DFT results

| compound | symmetry | experiment | theory | vibrational entropy (50 K) [J/(mol K)] | vibrational entropy (100 K) [J/(mol K)] | vibrational entropy (200 K) [J/(mol K)] | vibrational entropy (298 K) [J/(mol K)] | vibrational entropy (600 K) [J/(mol K)] | vibrational entropy (1000 K) [J/(mol K)] |
|---|---|---|---|---|---|---|---|---|---|
| tetragonal CaMg2MnS4 | I4/mmm | - | DFT-r2SCAN | 14.4 | 64.0 | 160.8 | 230.4 | 364.0 | 464.8 |
| triclinic F4SnZn | P-1 | - | DFT-r2SCAN | 20.4 | 58.2 | 127.2 | 178.2 | 276.6 | 351.6 |
| 9R-BaMnO3 | R-3m | - | r2SCAN+U | 8.0 | 27.5 | 68.5 | 103.5 | 179.5 | 240.5 |
| orthorhombic FeLa3O7 | Cmcm | - | r2SCAN+U | 26 | 77 | 179 | 263 | 437 | 573 |
| tetragonal GaReSi | P4/nmm | - | DFT-r2SCAN | 3.6 | 19.2 | 52.2 | 77.4 | 126.3 | 163.8 |
| trigonal AgScTe2 | P-3m1 | - | r2SCAN+rVV10 | 33.2 | 79.2 | 140.4 | 178.4 | 247.2 | 298.0 |
| orthorhombic InPd2 | Pnma | - | DFT-r2SCAN | 15.9 | 47.1 | 91.8 | 120.3 | 171.6 | 209.7 |
| tetragonal Br5Cs3Mn | I4/mcm | - | r2SCAN+U+rVV10 | 127.8 | 249.3 | 392.4 | 479.7 | 635.4 | 749.7 |
| BaCuFeF7 | Cc | - | r2SCAN+U | 24 | 80 | 185 | 265 | 426 | 550 |
| Ba3ZnSb2O9 | P63/mmc | - | DFT-r2SCAN | 36 | 118 | 264 | 376 | 609 | 794 |
| β-Ga2O3 | C2/m | standard entropy 85 J/(mol K) (298.15 K, evaluated compilation) | DFT-r2SCAN | 3.5 | 17.5 | 53.0 | 85.0 | 158.0 | 218.0 |
| tetragonal P2S8Ti | P-4n2 | - | r2SCAN+rVV10 | 31 | 88 | 199 | 284 | 458 | 594 |
| orthorhombic CaMg2O7Ti2 | Cmc2_1 | - | DFT-r2SCAN | 6 | 35 | 120 | 202 | 380 | 526 |
| orthorhombic BaCCuF2O3 | Pbcm | - | DFT-r2SCAN | 16.8 | 56.0 | 128.0 | 181.6 | 294.4 | 388.0 |
| rhombohedral AlBi2CrO6 | R3 | - | r2SCAN+U | 19 | 57 | 137 | 207 | 359 | 481 |
| tetragonal Sb4Sc5Te | I4/m | - | r2SCAN+rVV10 | 39 | 125 | 264 | 356 | 526 | 652 |